| Compound | Symmetry | Theory | Computed band gap [eV] | measured |
|---|---|---|---|---|
| beta-MgMoO4 | C2/m | hybrid DFT (HSE06) | 5.4 | optical gap = 4.97 eV (the energy at which the edge's Urbach tails converge, from 100 to 500 K, by optical absorption, on a single crystal) |
| C16H17NO3S2 | P-1, No. 2 | r²SCAN+rVV10 | 2.4 | - |
| CaZnAsF | P4/nmm | hybrid DFT (HSE06) | 1.9 | - |
| SnAgCu4 | F-43m, No. 216 | DFT (r2SCAN) | 0.0 | - |
| lithium disulfide | P63/mmc, No. 194 | DFT (PBEsol) | 0.9 | - |